monoclinic K₂PuTe₄Th (P2/m) by r2SCAN+rVV10 → net magnetization 0.00 μB per atom
C15 Rh₂Yb by DFT-r2SCAN → atomic volume 17.3 Å³/atom [experimental value: volume = 17.10 Å³/atom (diffraction)]